Computed values

- Mg2NiN2 (C2/m, #12): PBEsol+DMFT calculated bandgap 0.00 eV
- Al8CoPtNi2 (C2/m, #12): DFT-LDA calculated bandgap 0.00 eV
- SrCaZn2Cl8 (I-4), +1.8% shear strain between [001] and [110]: optB88-vdW calculated bandgap 4.35 eV
- In1.5La0.5O3 (Ia-3), random alloy: HSE06 hybrid DFT calculated bandgap 2.99 eV
- K4ZnO3 (Cc, #9): DD-r2SCANH with spin-orbit coupling calculated bandgap 4.59 eV
- GdTaO4 (C2/c, #15): HSE06 hybrid DFT calculated bandgap 5.75 eV
- CuZn2Ga (Pmm2, #25): DFT-LDA calculated bandgap 0.00 eV
- BiInSe3 (Pnma, #62): HSE06 hybrid DFT calculated bandgap 1.73 eV; vs measured: BiInSe3 (alloy, R-3m): band gap = 0.85 eV (film, optical)
- Cs3Sc2ThTe6 (C2/m, #12): r2SCAN+rVV10 calculated bandgap 0.00 eV
- Ga5N2P2As (Imm2), -1% uniaxial strain along [010]: rSCAN calculated bandgap 0.73 eV
- NaBeAsO4 (I-4, #82): HSE06 hybrid DFT calculated bandgap 6.48 eV
- KBaPO4 (Pnma): HSE06 hybrid DFT calculated bandgap 6.91 eV
- NaGdTi2O6 (Pmn21, #31): r2SCAN meta-GGA calculated bandgap 2.84 eV
- Sc4P3Se (I4/mmm, #139): DFT (PBEsol) calculated bandgap 0.00 eV
- LaSnBi (Cmcm, #63): r2SCAN meta-GGA calculated bandgap 0.00 eV
- Hf2Ti3NbN6 (P-6m2, #187): r2SCAN+rVV10 calculated bandgap 0.00 eV